First-principles data

Within r2SCAN+rVV10, BiMnSe2Br (Pnma, orthorhombic) is found to have a bulk modulus divided by modulus of rigidity of 1.78, a longitudinal acoustic velocity of 3.31 km/s, a transverse sound velocity of 1.87 km/s, an average sound velocity of 2.08 km/s, a T_Debye of 211 K and a κ_min of 0.45 W/m·K.
Ni4Pd11ZnSe2 (P4/mmm) was studied in r2SCAN, where its bulk modulus K equals 149 GPa.
Sr9Te2Se (C2/m, monoclinic) (on the lattice of Ba9Te2Se) was studied in MACE-MPA-0 (machine-learned potential), where its wavenumber of the lowest-lying optical phonon at the Brillouin zone centre (negative if imaginary) equals 33.69 cm^-1.
Within r2SCAN+U, MnZr2TaO8 (C2/m, monoclinic) (at 300 K) is found to have a lattice contribution to the thermal conductivity parallel to a of 6.8 W/m·K, a b-axis lattice thermal conductivity of 7.3 W/m·K and a lattice thermal conductivity along the c axis of 7.5 W/m·K.
Within HSE06, Sr2Ru3O10 (P-1, triclinic) is found to have a computed bandgap of 1.50 eV.
Within HSE06, AgSbCl6 (C2/m) is found to have a computed Eg (monolayer) of 2.22 eV.
Within r2SCAN, Ba3IrC(104) surface (Pmmm, orthorhombic) is found to have a work function Φ of 2.19 eV.
Within r2SCAN+D3(BJ), GeH3Cl (Cmc21) is found to have a CBM effective mass of 0.56 m₀.
Within r2SCAN, YPdPtAl (P-6m2, hexagonal) is found to have a wavelength of the dip in reflectivity of 490 nm and a minimum reflectance of the dip of 34 %.
Sr2MoO5 (C2/m, monoclinic) was studied in r2SCAN, where its frequency of the highest polar LO mode equals 933 cm^-1.
Within r2SCAN with HSE06 band edges, the NbGe2/Ge(110) interface is found to have an electron barrier height of 0.60 eV and a hole barrier height of 0.05 eV.
EuNiAmSbO6 (F-43m, cubic) was studied in r2SCAN+U, where its magnitude of the Eu spin magnetic moment with spin-orbit coupling equals 6.57 Bohr magnetons, its magnitude of the Ni spin magnetic moment with spin-orbit coupling equals 1.69 Bohr magnetons, its magnitude of the Am spin magnetic moment with spin-orbit coupling equals 5.92 Bohr magnetons and its total spin magnetization with SOC equals 10.82 μB per formula unit.
Within r2SCAN+rVV10, a-Si0.72Y0.28O0.89N0.65 (remark: a learned potential made the glass) is found to have a mass density of 3.522 g/cc, a Young's modulus of 132.677 GPa, an average cation coordination number of 4.703, an average bond length of 1.957 angstrom and a formation energy E_f of -2.368 eV/atom.
YPd2Zn2 (I4/mmm, tetragonal) was studied in r2SCAN, where its real part of the dielectric function at 633 nm equals -13 and its imaginary part of the relative permittivity at 633 nm equals 11.
In experiments on ZrFe2 (Fd-3m), the shear modulus is 75.6 GPa (longitudinal and transverse sound velocities), the Young's modulus is 186 GPa (polycrystal, sound velocities) and the Poisson's ratio is 0.26 (polycrystal, derived from the sound-velocity E and G of Okada et al.). MgCu2-type ZrFe2 was studied in PBE+D3, where its polycrystalline shear modulus G equals 74.0 GPa, its polycrystalline elastic modulus E equals 193 GPa, its Poisson coefficient ν in the isotropic approximation equals 0.307, its elastic stiffness constant C11 equals 243 GPa, its elastic stiffness constant C12 equals 129 GPa and its elastic stiffness constant C13 equals 129 GPa.
PdAu8 (I4/mmm) was studied in r2SCAN, where its G-modulus equals 25.6 GPa, its Young's modulus equals 72.9 GPa, its Poisson's ratio ν equals 0.42, its ρ equals 18 g/cc, its hydrostatic bulk modulus equals 158 GPa and its universal anisotropy index A^U equals 0.94.